OsSi in P213 (on the lattice of CoSi) was studied in HSE06 (remark: doubtful: the step to a band edge, which was taken from another method's bands, may not hold here), where its calculated band gap equals 0.62 eV. In experiments on unstrained OsSi (cubic, P213), the band gap is 0.34 eV.

Within DD-r²SCANH with spin-orbit coupling, SrIF in R-3m is found to have a calculated band gap of 5.21 eV.

Within GW (G0W0@PBE), SnSi2 in P3m1 is found to have a calculated band gap of 0.55 eV.

Within r²SCANh, Cs2NaMoF6 in Fm-3m is found to have a calculated band gap of 4.24 eV.

Within DD-r²SCANH, LiCa2SiN3 in C2/c is found to have a calculated band gap of 4.50 eV.

Within HSE06, TlAuTe3 in C2/c is found to have a calculated band gap of 1.02 eV.

LiAlSi in P4/nmm was studied in r2SCAN, where its calculated band gap equals 0.00 eV.

Within r2SCAN, Sn2SiGe3 in Cm (+1% uniaxial strain along [010]) is found to have a calculated band gap of 0.00 eV.

Nb3W3Al2 in R32 was studied in PBE, where its calculated band gap equals 0.00 eV.

KI in Fm-3m was studied in PBE, where its calculated band gap equals 3.98 eV. When it is measured, the band gap is 6.34 eV (rock salt, mostly low-temperature values).

CuPS3 in C2221 was studied in HSE06 with spin-orbit coupling, where its calculated band gap equals 2.49 eV. Measurements on CuPS3 (P42/mnm) find a band gap of 2.2 eV (298 K, UV-vis diffuse reflectance).

Within r2SCAN, TlRhSe2 in R-3m is found to have a calculated band gap of 0.00 eV.